Computed values

[r²SCAN] copper palladium rhodium oxide (CuPdRh2O6) (space group Cmmm): minimum Pd–O interatomic distance = 1.92 Å, minimum Rh–O interatomic distance = 1.95 Å, minimum Cu–O interatomic distance = 2.08 Å
[r2SCAN+rVV10] Cs2SiS3 (space group C2/m): minimum Si–S interatomic distance = 2.07 Å, minimum Cs–S interatomic distance = 3.44 Å
[r²SCAN] Sc4BCl6 (space group Pbam), at 600 K: median heat-carrier speed in the most thermally conductive direction = 2.3 km/s, median lifetime of heat-carrying phonons along the direction of highest thermal conductivity = 3.6 ps
[HSE06] tungsten sulfide (WS2) (space group P6_3/mmc), migration of the Zn interstitial, bulk 2H, +2 charge state: migration energy in the (0 0 1) plane = 0.50 eV
[r2SCAN+rVV10] Fm-3m CaF2 (110) with a Pm-3m Sr3BiN (110) overlayer: separation work = 0.69 J/m², shortest interatomic distance across the interface = 2.48 Å, interface dipole = 0.24 eV
[PBEsol] manganese platinum germanide (Mn2PtGe) (space group P4/mmm), -2.4% uniaxial strain along [100]: softest optical mode frequency at q = 0 (negative if unstable) = 131.2 cm-1
[r²SCAN] intermetallic Nb2RhZn (space group Pmmm): ρ × λ (worst axis) = 10.4 ×10⁻¹⁶ Ω m²
[HSE06 with spin–orbit coupling] 1T-TiS2 (space group P-3m1), holes: maximum power factor divided by relaxation time at 300 K with a Seebeck coefficient magnitude of at least 100 μV/K = 9.9 ×10¹⁰ W/(m K² s)
[r²SCAN] Ti3Mn2Rh (space group P4/mmm), (111) surface: work function = 4.1 eV
[r²SCAN] rubidium potassium terbium fluoride (Rb2KTbF6) (space group P2_1/c): electron DOS effective mass = 0.54 m0, Nc at 300 K = 9.9e+18 per cm³, CB1–CB2 separation = 1.72 eV, hole effective mass = 48 m0, effective hole mass for density of states calculations = 33 m0, effective density of states in the valence band at 300 K = 4.8e+21 per cm³
[r²SCAN] Y2MgPt4Ga3 (space group P-4m2): ρ × λ (worst axis) = 22.3 ×10⁻¹⁶ Ω m²
[r²SCAN] copper manganese chromium sulfide (Cu2MnCr3S8) (space group Pmna): bulk modulus B = 96 GPa
[r2SCAN+U+rVV10] MnCdH2F8 (space group C2/m): minimum H–F interatomic distance = 0.99 Å, minimum Mn–F interatomic distance = 1.80 Å, minimum Cd–F interatomic distance = 2.23 Å
[r²SCAN] intermetallic SmRhIn (space group P-62m): bulk modulus B = 103 GPa
[PBEsol] Sn3Cd3STe5 (space group Cm): ρ = 6.806 g/cm3, nearest-neighbor distance averaged over all atoms = 2.894 Å, a-axis length = 22.07 Å, length of lattice vector b = 4.281 Å, lattice constant c = 7.397 Å, angle between the a and c axes of the conventional cell = 107.8 deg
[r²SCAN] intermetallic Hf4Zn3In (space group Pmmm): L* value = 76, a* coordinate in CIELAB color space = 1, color parameter b* = 1, CIELAB chroma C* = 2
[r2SCAN+D3(BJ)] ordered GaTe0.25Se0.5S0.25 (space group Pm): E_f = -0.6 eV per atom
[r²SCAN] γ-Sr2GeSe4, -0.75% biaxial strain in the (001) plane: a-axis length = 10.28 Å, length of lattice vector b = 10.58 Å, lattice constant c = 7.497 Å, ρ = 4.589 g/cm3, nearest-neighbor distance averaged over all atoms = 2.554 Å, minimum first-shell distance around Se = 2.362 Å [experiment: Sr2GeSe4 (Ama2): a = 10.284, b = 10.543, c = 7.411 Å (X-ray diffraction, on the paper's own axes); unstrained Sr2GeSe4 (orthorhombic, Ama2): density = 4.66 g/cm³ (calculated from lattice parameters)]
[r²SCAN] silver gold indium oxide (AgAuIn2O4) (space group P-6m2): calculated band-gap energy = 0.0 eV
[mTASK] Pb3Ge2Se2Te3 (space group Imm2): calculated band-gap energy = 1.1 eV
[r2SCAN+U] Co7Sb2O12 (space group C2): electron DOS effective mass = 0.34 m0, Nc at 300 K = 5e+18 per cm³, ΔE to next CB (same spin) = 0.55 eV, spin splitting between the conduction band edges = 0.01 eV, hole effective mass = 3.9 m0, effective hole mass for density of states calculations = 3.3 m0
[r²SCAN] niobium vanadium oxide (NbVO5) (space group P2_1/c): Nb 4d orbital occupancy per atom = 2.4, occupied Nb 4d band center relative to the valence band maximum = -3.65 eV, V 3d orbital occupancy per atom = 2.9, occupied V 3d band center relative to the valence band maximum = -3.20 eV, O 2p orbital occupancy per atom = 4.8, occupied O 2p band center relative to the valence band maximum = -2.21 eV
[r2SCAN+rVV10] Cu (111) bonded to SrF2 (110) (fluorite structure) (remark: this method failed a lab check: a work of adhesion's change between two substrates): ideal work of separation (W_sep) = 0.43 J/m², work of adhesion (lesser of the work of separation and twice the metal surface energy) = 0.43 J/m², equilibrium wetting angle θeq = 140 deg
[r²SCAN] Ti4Sn(PO4)6 (space group R-3): calculated minimum vertical band gap in the presence of SOC = 2.91 eV
[r2SCAN with spin–orbit coupling] LiSi2B (space group P4_2/nmc), valence-band holes: Seebeck coefficient (1e+18 cm⁻³ doping, 900 K) = 554 μV K⁻¹, Seebeck coefficient (1e+19 cm⁻³ doping, 900 K) = 365 μV K⁻¹, Seebeck coefficient (1e+20 cm⁻³ doping, 900 K) = 222 μV K⁻¹, Seebeck coefficient (1e+21 cm⁻³ doping, 900 K) = 147 μV K⁻¹
[r2SCAN+U] Ca2TaWO6 (space group P21/c): C44 = 77.7 GPa, C55 = 64.0 GPa, C66 = 119 GPa, C15 = -6.0 GPa, C25 = -12.1 GPa, C35 = 26.1 GPa
[r²SCAN] barium magnesium titanium nitride (BaMg3TiN4) (space group Cm): G = 70 GPa, Young modulus = 174 GPa
[r2SCAN+rVV10] rubidium silver gold bromide (RbAgAuBr6) (space group P1): absolute difference between majority- and minority-spin VBM energies = 0.40 eV, energy separation between the spin-up and spin-down conduction band minima = 0.65 eV
[r²SCAN] Cr2NiRh (space group Pmmn): density of states at the Fermi energy = 0.83 per eV per atom
[r²SCAN] CaC2 (space group P2): average volume per atom = 16 Å3/atom [experiment: CaC2 (P-1): volume = 16.32 Å³/atom (diffraction)]
[r2SCANh] ZnSeO3 (space group Pbca): average volume per atom = 13 Å3/atom [experiment: volume = 13.40 Å³/atom (diffraction)]
[r²SCAN] Ca3Ni3Zn (space group Cmcm): G = 28.2 GPa, Young modulus = 73.2 GPa, Poisson coefficient = 0.30, ρ = 4.36 g/cm3, K = 59.2 GPa, universal anisotropy index A^U = 0.09